Compound & Symmetry & Method & Result & lab value \\
\hline
triclinic C$_{18}$H$_{18}$Bi$_{2}$Br$_{6}$S$_{4}$ & P$\bar{1}$ & HSE06 & computed band gap E$_{g}$ 3.01 eV & - \\
B19 TiPt & Pmma & BLYP & mean atomic volume 16.5 Å^3/atom & TiPt (Pm-3m): volume 16.26 Å³/atom (diffraction) \\